r2SCAN run on Na2TlAgF6 (R3) finished: enthalpy of formation = -2.23 eV atom⁻¹
r2SCAN run on scandium gallium germanide (ScGaGe) (Cmcm) finished: enthalpy of formation = -0.56 eV atom⁻¹
r2SCAN run on cesium rhodium fluoride (Cs2RhF5) (P4/mmm) finished: enthalpy of formation = -2.49 eV atom⁻¹
r2SCAN+D4 run on B2 YIr finished: enthalpy of formation = -0.86 eV atom⁻¹ [measured: formation enthalpy = -132 kJ/mol (powder, direct synthesis calorimetry at 1473 K)]
PBEsol run on copper molybdenum selenide (CuMoSe4) (P1), P1 site ordering, fraction of unlike pairs = 67% finished: enthalpy of formation = -0.18 eV atom⁻¹
r2SCAN run on Zr3ZnGa3Ge2 (P-62m) finished: enthalpy of formation = -0.48 eV atom⁻¹
r2SCAN run on Ti-Pd-In compound Ti3Pd4In2 (C2/m) finished: enthalpy of formation = -0.56 eV atom⁻¹
r2SCAN+U run on double perovskite La2MnTiO6 finished: enthalpy of formation = -3.39 eV atom⁻¹